DFT results

* RbLiSn2 (Fd-3m): DFT (PBE) magnetization M 0.00 μ_B/atom
* perite (PbBiO2Cl): DFT (r2SCAN) magnetization M 0.00 μ_B/atom
* cubic CoZn (Pm-3m): DFT (r2SCAN) magnetization M 0.00 μ_B/atom
* monoclinic Rb2NaOsO6 (Cc): DFT (r2SCAN) (remark: the magnetic order is undecided) magnetization M 0.10 μ_B/atom
* trigonal FeCoNi (P3m1): DFT (PBE) magnetization M 1.57 μ_B/atom; vs lab value: Fe0.3333Co0.3333Ni0.3333 (alloy, Fm-3m): saturation moment per atom = 1.7 μB (5 K, SQUID magnetometry)
* orthorhombic CaIrSb (Pnma): DFT (r2SCAN) magnetization M 0.00 μ_B/atom
* trigonal Rb2PtH3Br3 (P31m): DFT (r2SCAN) magnetization M 0.00 μ_B/atom
* tetragonal MnFe2Al (I4/mmm): DFT (r2SCAN) magnetization M 0.65 μ_B/atom; vs lab value: MnFe2Al (L21): saturation moment per atom = 0.395 μB (spontaneous magnetisation at 4.2 or 5 K)